First-principles data

Fm-3m NiSi2 (110)/Pnma Ca3AsN (100) was studied in r2SCAN+rVV10 with HSE06 band edges (remark: this method failed a lab check: a barrier's change between two metals on one substrate), where its n-type SBH equals 1.66 eV and its p-type SBH equals -0.0279 eV.

Within DFT (PBEsol), tetragonal Ca1 O6 Sr1 Ti2 (P4/mmm) (1/1 SL) is found to have a V/N of 11.6 A^3/atom.

Within r2SCAN meta-GGA, orthorhombic Al4 Ir1 Ni1 Sr2 (Amm2) is found to have an ε2^inter(3 eV) of 8.3 and an ε2^inter(5 eV) of 5.4.

tetragonal Ca1 Mg1 Y1 Zn1 (P4mm) was studied in PET-OMat-S (machine-learned potential) (remark: doubtful: it relaxed to a cell whose proportions differ from the given one's by over 8%), where its G_Hill equals 20.69 GPa, its Young's modulus E in the Hill approximation equals 51.95 GPa, its c11 equals 56.48 GPa, its c12 equals 27.31 GPa, its c13 equals 27.61 GPa and its c33 equals 43.13 GPa.

1L TiS3 on a Pd (111) electrode was studied in r2SCAN+rVV10 (remark: the sheet didn't stay whole), where its rigid work of separation equals 1.931 J m⁻², its interlayer spacing at the contact equals 2.153 angstrom, its contact work function equals 5.310 eV and its sheet-induced vacuum level shift equals -0.171 eV.

rhombohedral Sb2 Sr1 Zr1 (R-3m) was studied in r2SCAN+rVV10, where its L* value equals 62, its colour parameter a* equals 7, its CIELAB b* equals -8 and its CIELAB chroma C* equals 10.

TaV2C3 (P-3m1) was studied in r2SCAN meta-GGA, where its largest local moment equals 0.41 Bohr magnetons, its magnetisation μ0M equals 0.00 T, its absolute value of the spin polarization at EF equals 0.00 % and its energy change from FM to the most stable non-FM ordering equals -7 meV per magnetic atom.

Within r2SCAN+rVV10, monoclinic As1 La6 S2 Sb3 (C2/m) is found to have an average La Bader charge of 1.60 e, an average Sb Bader charge of -1.63 e, an average As Bader charge of -1.75 e and an average S Bader charge of -1.49 e.

Within HSE06 hybrid DFT, In4P2AsSb (P-4m2) is found to have a calculated max. energy gap near EF of 0.500 eV and a calculated E_LUMO − E_HOMO of 0.500 eV.

A sheet of monoclinic F1 O3 P1 Sn1 (P2_1/c) (2-layer) was studied in r2SCAN+rVV10, where its surface EA equals 2.75 eV.

triclinic O5 S1 Sb1 (P-1) was studied in HSE06 hybrid DFT, where its calculated lowest direct bandgap equals 3.19 eV, its calculated Eg (with SOC) equals 3.08 eV and its calculated direct gap Eg,dir with spin-orbit coupling included equals 3.18 eV.

LiCa3OsO6 (R-3c) was studied in r2SCAN+D4, where its unit-cell parameter a equals 9.230 angstrom and its c equals 10.720 angstrom. Measurements on it find a = 9.274, c = 10.78 Å (290 K, diffraction).

Electrons in tetragonal Ag2 Ca1 S4 Sn1 (I-42m) was studied in r2SCAN + spin-orbit coupling, where its Seebeck coefficient α for a doping density of 1e+18/cm³ at 900 K equals -478 uV/K, its Seebeck coefficient α for a doping density of 1e+19/cm³ at 900 K equals -284 uV/K and its Seebeck coefficient α for a doping density of 1e+20/cm³ at 900 K equals -119 uV/K.

The 193Ir Mössbauer spectrum of orthorhombic Ir1 Si1 U1 (Pnma) was studied in r2SCAN meta-GGA, where its Ir isomer shift relative to Ir metal equals 1.26 mm/s.

Within r2SCAN meta-GGA, orthorhombic Cu1 Dy1 Eu1 S3 (Pnma) is found to have a conduction-band effective mass along b of 0.46 m_e, an electron mass parallel to the a-axis of 1.4 m_e and an electron effective mass along c of 1.4 m_e.

amorphous 66SiO2-34ZnO (mol%) was studied in r2SCAN+rVV10 (remark: a learned potential made the glass), where its Cahill-Pohl minimum thermal conductivity at 300 K equals 0.92 W/(m K), its high-temperature k_min from the Cahill model equals 1.0 W/(m K), its speed of sound (longitudinal) equals 4.91 km/s and its shear wave velocity equals 2.90 km/s.

Li2CaSiSe4 (I-4) was studied in PET-MAD-S 1.6 (machine-learned potential), where its G_Hill equals 9.86 GPa, its Young's modulus E in the Hill approximation equals 26.77 GPa, its c11 equals 41.84 GPa, its c12 equals 23.26 GPa, its c13 equals 27.59 GPa and its c33 equals 42.74 GPa.

Within N12, cubic Ga1 Nb1 O4 (F-43m) (uniaxial [110] strain of +0.75%) is found to have a low-frequency dielectric constant of 4.4.

Within rev-vdW-DF2, cubic B6 Gd1 (Pm-3m) is found to have a heat of formation of -0.47 eV per atom.

cubic Ga1 N1 Sc3 (Pm-3m) was studied in r2SCAN meta-GGA, where its C_abs/V of a small sphere in water (400–700 nm) equals 13 μm²/μm³ and its C_abs/V of a small sphere in water (700–1350 nm) equals 1.9 μm²/μm³.

cubic SrSnO3 (Pm-3m) was studied in r2SCAN meta-GGA, where its dω/dP of the highest-frequency phonon equals 9.1 cm-1/GPa, its γi of the highest-frequency mode equals 2.17, its minimum Grüneisen coefficient of vibrational modes with wavenumbers of at least 50 cm-1 equals 0.43 and its bulk modulus equals 167 GPa.

Within r2SCAN+rVV10, triclinic Cl1 P1 S5 (P1) is found to have a me* of 1.30 m_e.

A vacancy on the As sublattice in tetragonal As1 B2 P1 (P-4m2) was studied in DD-RSH-CAM (remark: further charges may be stable), where its (+/0) level relative to the valence band maximum equals 0.98 eV and its donor ionization energy (+/0) equals 0.81 eV.

tetragonal Mo3 Nb5 (P4/mmm) was studied in r2SCAN meta-GGA, where its wavenumber of the lowest-lying optical phonon at the Brillouin zone centre (negative if imaginary) equals 49.65 cm-1.

trigonal La1 Sb3 Y2 (P-3m1) was studied in r2SCAN+rVV10, where its average La Bader charge equals 1.58 e, its average Y Bader charge equals 1.75 e and its average Sb Bader charge equals -1.69 e.

orthorhombic Ca1 Mg1 O5 Zn3 (Imm2) was studied in r2SCAN meta-GGA, where its calculated density equals 4.422 g/cm3, its mean nearest-neighbour distance equals 2.005 angstrom, its unit-cell parameter a equals 3.330 angstrom, its length of lattice vector b equals 3.342 angstrom, its c equals 22.97 angstrom and its mean Ca-site bond distance (CN = 4) equals 2.202 angstrom.

rhombohedral Hf1 N4 Sc4(10-11) surface (R-3m) (11.0 Å thick) was studied in HSE03 (remark: doubtful: it includes the strain energy of another functional's geometry), where its surface energy equals 2.34 J m⁻².

tetragonal Rb1 Sb1 Sr1(100) surface (P4/nmm) (8.4 Å thick) was studied in rSCAN (remark: doubtful: it includes the strain energy of another functional's geometry), where its surface energy equals 0.41 J m⁻².

Within r2SCAN+rVV10, orthorhombic Ba1 Gd2 Te4 (Pnma) is found to have a hull distance of 0.0 meV atom⁻¹, a crystal binding energy relative to isolated atoms of 4.79 eV per atom, a calculated density of 6.35 g/cm3 and a SOC-corrected formation energy of -1.810 eV per atom.

CaLaIn2 (Fm-3m) was studied in r2SCAN meta-GGA, where its Bader volume averaged over Ca sites equals 15.6 Å3, its Bader volume averaged over La sites equals 26.5 Å3 and its Bader volume averaged over In sites equals 38.5 Å3.

monoclinic Bi2 Ni1 O6 Sc1 (Pc) was studied in r2SCAN+U, where its Bi 6s orbital occupancy per atom equals 1.7, its centroid of the occupied Bi 6s PDOS (E_VBM = 0) equals -8.45 eV, its Bi 6p orbital occupancy per atom equals 1.3, its centroid of the occupied Bi 6p PDOS (E_VBM = 0) equals -4.13 eV, its Ni 3d orbital occupancy per atom equals 8.2 and its centroid of the occupied Ni 3d PDOS (E_VBM = 0) equals -2.99 eV.

Within HSE06 hybrid DFT, Cs2PbClBr5 (I4mm) is found to have a wavenumber of the lowest-lying optical phonon at the Brillouin zone centre (negative if imaginary) of 17.40 cm-1.